Be2MgO8V2 (space group P-3, no. 147)
functional: hybrid DFT (HSE06)
theoretical minimum direct band gap: 5.03 eV

orthorhombic AsZn
functional: DFT-LDA
volume per atom: 18.4 A^3/atom
measured: volume 19.46 Å³/atom (100 K, diffraction)

O5PbTi2 (space group Pmmn, no. 59)
functional: r2SCAN+U
volume per atom: 13.7 A^3/atom

NH6PO4 (space group I-42d)
functional: hybrid DFT (HSE06)
theoretical minimum direct band gap: 7.52 eV
theoretical SOC-corrected band gap: 7.42 eV
measured: optical gap 6.8 eV (approximate one-photon absorption edge)